Task: give the experimental result for TbB4 (P4/mbm, Z = 4, diffraction).
Answer: conventional cell volume 205 Å³

Task: give the experimental result for GdNi2 (MgCu2 type, Fd-3m, Z = 8, X-ray diffraction).
Answer: conventional cell volume 374 Å³

Task: give the experimental result for AlVTe2O8 (P21/c, Z = 4, 298 K, diffraction).
Answer: conventional cell volume 626 Å³

Task: give the experimental result for ThB12 (UB12 type, Fm-3m, Z = 4, powder, prepared at 65 kbar, X-ray diffraction).
Answer: conventional cell volume 441 Å³

Task: give the experimental result for Gd2In (P63/mmc, Z = 2, powder).
Answer: conventional cell volume 171 Å³

Task: give the experimental result for K3W2Cl9 (P63/m, Z = 2, diffraction).
Answer: conventional cell volume 724 Å³

Task: give the experimental result for C14H10N4O6Zn (P-1, 35 atoms per cell, 150 K, diffraction).
Answer: conventional cell volume 378 Å³

Q: What conventional cell volume has been measured for YOCl (PbFCl type, P4/nmm, 6 atoms per cell)?
A: 100 Å³.

Task: give the experimental result for HoAl2 (Cu2Mg type, Fd-3m, 24 atoms per cell).
Answer: conventional cell volume 477 Å³

Q: What conventional cell volume has been measured for SiO2 (low-cristobalite, P41212, Z = 4)?
A: 172 Å³.

Q: What conventional cell volume has been measured for ScAs (NaCl type, Fm-3m, Z = 4)?
A: 165 Å³.

Task: give the experimental result for La(MnGe)2 (I4/mmm, 10 atoms per cell).
Answer: conventional cell volume 194 Å³

Q: What conventional cell volume has been measured for RbTe (Pbam, 8 atoms per cell, Rietveld refinement of powder diffraction data)?
A: 315 Å³.

Task: give the experimental result for PdH18C6P2O6Cl2 (Cc, Z = 4, 125 K, diffraction).
Answer: conventional cell volume 1510 Å³

Task: give the experimental result for YbMgNi4 (F-43m, Z = 4, polycrystal).
Answer: conventional cell volume 345 Å³

Q: What conventional cell volume has been measured for NiSi2 (CaF2 type, Fm-3m, 12 atoms per cell)?
A: 157 Å³.

Q: What conventional cell volume has been measured for Lu2FeGa8 (Ho2CoGa8 type, P4/mmm, 11 atoms per cell)?
A: 194 Å³.

Task: give the experimental result for BaPbO3 (cubic perovskite, Pm-3m, 5 atoms per cell).
Answer: conventional cell volume 78 Å³

Task: give the experimental result for Er3Cu4Ge4 (Immm, Z = 2, diffraction).
Answer: conventional cell volume 378 Å³

Task: give the experimental result for Ce2Si7 (Cmmm, Z = 2).
Answer: conventional cell volume 317 Å³

Task: give the experimental result for Rb2C12ON18H6 (C2/c, 156 atoms per cell, diffraction).
Answer: conventional cell volume 2070 Å³

Q: What conventional cell volume has been measured for TiO (Fm-3m, Z = 4, X-ray diffraction)?
A: 74 Å³.

Task: give the experimental result for CaPtO3 (Cmcm, 20 atoms per cell, diffraction).
Answer: conventional cell volume 228 Å³

Q: What conventional cell volume has been measured for V3Ga (A15, Pm-3n, 8 atoms per cell)?
A: 112 Å³.

Q: What conventional cell volume has been measured for CaB6 (Pm-3m, Z = 1)?
A: 72 Å³.

Q: What conventional cell volume has been measured for Te2SO7 (Pmn21, 20 atoms per cell, diffraction)?
A: 287 Å³.

Task: give the experimental result for In6WO12 (R-3, hexagonal axes, 57 atoms per cell).
Answer: conventional cell volume 699 Å³

Task: give the experimental result for HfBe13 (NaZn13 type, Fm-3c, Z = 8, X-ray diffraction).
Answer: conventional cell volume 1000 Å³

Task: give the experimental result for YInAu2 (Heusler type, Fm-3m, 16 atoms per cell, 298 K, cubic cell doubled relative to CsCl cell).
Answer: conventional cell volume 328 Å³

Q: What conventional cell volume has been measured for Fe3Al (Fm-3m, 16 atoms per cell)?
A: 194 Å³.

Task: give the experimental result for SrAg6O4 (Pnna, 44 atoms per cell, diffraction).
Answer: conventional cell volume 721 Å³

Q: What conventional cell volume has been measured for CaSnAu (Pnma, Z = 20, diffraction)?
A: 1410 Å³.